DFT results

Within r2SCAN, Ti2Mn3Co [R-3m, no. 166] is found to have a volume of 14 Å³ per atom. YHfGe2N5 [P21/m] was studied in r2SCAN, where its volume equals 12 Å³ per atom. CrTa6C3S6 [C2/m, no. 12] was studied in r2SCAN, where its volume equals 15 Å³ per atom. C12H8Eu2N4O14 [C2/c, no. 15] was studied in r2SCAN+rVV10, where its volume equals 11 Å³ per atom. As measured, it has a volume of 11.65 Å³/atom (293 K, diffraction). C4H5N3O5 [P-1, no. 2] (under biaxial strain of -1.2% in the (001) plane) was studied in r2SCAN+D4, where its volume equals 9 Å³ per atom. When unstrained C4H5N3O5 (P-1) is measured, the volume is 9.84 Å³/atom (170 K, diffraction). Within r2SCAN, Zn2SCl2 [I-4m2, no. 119] is found to have a volume of 23 Å³ per atom. Cs5Sr [Cmmm, no. 65] was studied in r2SCAN, where its volume equals 105 Å³ per atom. YCuO3 [Pnma] was studied in r2SCAN, where its volume equals 11 Å³ per atom. NbFe2Pd9 [P4/mmm, no. 123] was studied in r2SCAN, where its volume equals 15 Å³ per atom. CdSnS2 [C2/m, no. 12] was studied in r2SCAN+SOC, where its volume equals 22 Å³ per atom. UCo4B [P6/mmm, no. 191] was studied in r2SCAN, where its volume equals 12 Å³ per atom. Within r2SCAN+U+rVV10, NbVCl6 [P2/m, no. 10] is found to have a volume of 23 Å³ per atom. Within PET-OMat-S (machine-learned potential), BaCaPb4 [Pnma, no. 62] is found to have a volume of 35 Å³ per atom. Ca8Mg5Zn [Cmmm, no. 65] (under 1 GPa pressure) was studied in PET-OMAD-S (machine-learned potential), where its volume equals 30 Å³ per atom. NbPd [C2/m, no. 12] was studied in PBEsol, where its volume equals 16 Å³ per atom. KLu2NbO6 [C2/m] was studied in PBEsol, where its volume equals 13 Å³ per atom. K5PoO6 [C2/m, no. 12] was studied in r2SCAN, where its volume equals 18 Å³ per atom. Within r2SCAN, GeSi4C2 [R3m] (+0.5% biaxial strain in the (0001) plane) is found to have a volume of 14 Å³ per atom. Li2YZr2N4 [R-3m] was studied in PBEsol, where its volume equals 11 Å³ per atom. Within MACE-MPA-0 (machine-learned potential), NbMo2Pt [P42/mmc] is found to have a volume of 16 Å³ per atom. Within RPBE, α-ThSi2-type LaSi2 [I41/amd] is found to have a volume of 22 Å³ per atom. Within PBEsol, Pb2SnS3 [Pmmn, no. 59] is found to have a volume of 25 Å³ per atom. Within r2SCAN, Y3NiPd [C2/m, no. 12] is found to have a volume of 24 Å³ per atom. Within r2SCAN+rVV10, Pt2GaTe3 [P-3m1, no. 164] is found to have a volume of 24 Å³ per atom. Within HSEsol, Cu2CoGeS4 (copper cobalt germanium sulfide) [I-42m, no. 121] is found to have a volume of 18 Å³ per atom. Experiment gives it a volume of 18.35 Å³/atom (diffraction). Li2CdZrF8 [I-4, no. 82] was studied in r2SCAN, where its volume equals 11 Å³ per atom. SnO2 (stannic oxide) [C2/m, no. 12] was studied in PET-OMAD-S (machine-learned potential), where its volume equals 14 Å³ per atom. In experiments on SnO2 (P42/mnm), the volume is 11.91 Å³/atom (diffraction). NaEr(SO4)2 [P2_1/m, no. 11] was studied in r2SCAN, where its volume equals 12 Å³ per atom. In the lab, it shows a volume of 12.70 Å³/atom (diffraction). KAuCdS2 [P2/c] (+1% uniaxial strain along [100]) was studied in PET-OMat-S+D3(BJ) (machine-learned potential), where its volume equals 25 Å³ per atom. MgPd2Al [Fm-3m, no. 225] was studied in PET-OMat-S (machine-learned potential), where its volume equals 15 Å³ per atom. Within HSE06, ScBiO4 [P2/c, no. 13] is found to have a volume of 12 Å³ per atom. Within r2SCAN, LaOsSi3 [I4mm, no. 107] (under biaxial strain of -2% in the (001) plane) is found to have a volume of 18 Å³ per atom.